First-principles data

formula, space group, case, theory, result, experiment
IrMnO4, I41md, -, r2SCAN+U, average volume per atom 10 Å³ per atom, -
Ti3Ru4Si, R-3m, (10-11) surface, DFT-r2SCAN, work function 4.1 eV, -
Ba2Pd8P, Amm2, -, DFT-r2SCAN, B_0 104 GPa, -
Al4Ga4Mn4Y, I4/mmm, -, DFT-r2SCAN, reflectance at 450 nm 48 %; reflectance at 550 nm 47 %; reflectance at 633 nm 48 %; reflectance at 650 nm 49 %, -
ordered K0.5Na0.5SbSe2, P1, -, r2SCAN+rVV10, density 4.25 g/cm3; formation energy with respect to competing phases 36 meV per atom; atomisation energy per atom 3.05 eV atom⁻¹, -
Ag2Cl6Pu, P42/mnm, -, r2SCAN+U, local magnetic moment on Ag -0.04 Bohr magnetons; local magnetic moment on Pu 3.98 Bohr magnetons, -
monazite-type O4PPr, -, -, DFT-r2SCAN, electronic dielectric constant 3.30; lattice contribution to the static dielectric constant 7.38; RI 1.82; optical anisotropy Δn 0.070; sub-bandgap reflectance 0.084; electronic part of the polarisability (α_el) 7.79 Å³ per formula unit, -
InNp3O12Rb2, C2/m, -, r2SCAN+U, E_form -2.6 eV atom⁻¹, -
N8Zr7, P-1, -, DFT-r2SCAN, unscreened Drude ħω_p 4.50 eV; lowest principal unscreened plasma frequency 3.67 eV; first (lowest) plasmon energy 2.36 eV; width of the transparent window on the high-energy side of the plasmon 0.00 eV; LSPR quality factor −ε′/ε″ (λ = 633 nm) 1.2; total solar absorptance of an opaque surface 43 %, -
Pd3CuSb8, R-3, -, DFT-r2SCAN, σ_abs/V for a small spherical nanoparticle in water at λ = 400–700 nm 9.7 μm²/μm³; σ_abs/V for a small spherical nanoparticle in water at λ = 700–1350 nm 3.2 μm²/μm³, -
Rh2SnU2, P4/mbm, +4.5% biaxial strain in the (001) plane, PET-OMat-S (machine-learned potential), average volume per atom 21 Å³ per atom, -
CdCr4CuSe8, F-43m, -, DFT-r2SCAN, elastic constant C11 103 GPa; elastic constant C12 60.3 GPa; elastic constant C44 25.2 GPa, -
In2P2Sr, R-3m, -, HSE06+D3, average volume per atom 25 Å³ per atom, "In2P2Sr (P63/mmc): volume = 25.86 Å³/atom (90 K, diffraction)"
Ba2CeLi2Se5, C2/m, -, r2SCAN+rVV10, mean energy of the filled selenium 4p states measured from the valence band edge -1.34 eV, -
BaO8P2Pt, C2/m, -, DFT-r2SCAN, calculated bandgap 2.1 eV, -
YPt2CdBi2, I-42d, -, r2SCAN+rVV10, E_form -0.7 eV atom⁻¹, -